formula  symmetry  method  result  lab value
FeIn3Ti2O10  P2_1, monoclinic  r2SCAN+U  largest sphere-integrated spin magnetisation 3.92 μ_B; energy of the most stable non-altermagnetic spin configuration with respect to the most stable altermagnetic one -1.2 meV per magnetic atom  -
Pd2VTe4  C2/m, monoclinic  r2SCAN meta-GGA  largest sphere-integrated spin magnetisation 2.04 μ_B  -
Ca2MnPd3As4  P-4m2, tetragonal  r2SCAN meta-GGA  largest sphere-integrated spin magnetisation 3.92 μ_B  -
CrSnSbO6  P-31c, trigonal  r2SCAN+U  largest sphere-integrated spin magnetisation 2.42 μ_B  -
KBa3NpS6  R-3c, rhombohedral  r2SCAN+rVV10  largest sphere-integrated spin magnetisation 2.38 μ_B; average spin splitting within 1 eV below the valence band maximum 0.012 eV; avg. spin splitting (CBM to CBM + 1 eV) 0.002 eV; energy of the most stable non-altermagnetic spin configuration with respect to the most stable altermagnetic one 1.3 meV per magnetic atom  -
RbLiNpS3  Cmcm, orthorhombic  r2SCAN+rVV10  largest sphere-integrated spin magnetisation 2.93 μ_B  -
1:2 ordered perovskite Ba3CoNb2O9  -  r2SCAN+U  largest sphere-integrated spin magnetisation 2.65 μ_B  ordered moment 1.02 μB (for Co, 0.244 K, neutron powder diffraction)
Fe2CoAl2B2  Cmmm, orthorhombic  r2SCAN meta-GGA  largest sphere-integrated spin magnetisation 1.82 μ_B  -